r2SCAN run on plutonium sesquicarbide (Pu2C3) (space group #220) finished: net spin moment = 0.00 μB per atom
r2SCAN run on Ba3GaN3 (space group R-3c) finished: net spin moment = 0.00 μB per atom
r2SCAN run on ordered K0.5Li0.5PuS2 (space group #63) finished: net spin moment = 1.25 μB per atom
r2SCAN+U run on W10O29 (space group P2/m) finished: net spin moment = 0.01 μB per atom
r2SCAN run on Al3Ir2 (space group #139) (remark: the magnetic order is undecided) finished: net spin moment = 0.15 μB per atom
r2SCAN run on ErMnGa (space group Pnma) (remark: 4f moments left out) finished: net spin moment = 0.00 μB per atom
r2SCAN+rVV10 run on Cu2MgSiTe3S (space group Cm) finished: net spin moment = 0.00 μB per atom
LAK run on NbCrBa2S6 (space group #225) (remark: not the ground state) finished: net spin moment = 0.30 μB per atom
r2SCAN+U run on RuMn2Sr3O9 (space group #164) finished: net spin moment = 0.27 μB per atom
r2SCAN run on Ga2ZnCa5 (space group #140) finished: net spin moment = 0.10 μB per atom
PBEsol run on Co2SmSi2 (space group #139), (101)-oriented surface, slab thickness = 10.8 Å finished: net spin moment = 1.14 μB per atom
r2SCAN run on Cu2FeLa6 (space group #14) finished: net spin moment = 0.00 μB per atom
r2SCAN+rVV10 run on CdSbP (space group #33) finished: net spin moment = 0.00 μB per atom
PBE0 run on lanthanum nickel manganese oxide (La2NiMnO6) (space group #2) finished: net spin moment = 0.17 μB per atom; vs measured: La2NiMnO6 (cation-ordered double perovskite, P21/c): saturation moment per atom = 0.45 μB (powder, 5 K, magnetometry)
r2SCAN run on CuRuFeMnTi2 (space group #129) finished: net spin moment = 0.06 μB per atom
r2SCAN+U run on SrGdCoO4 (space group I4mm) finished: net spin moment = 0.00 μB per atom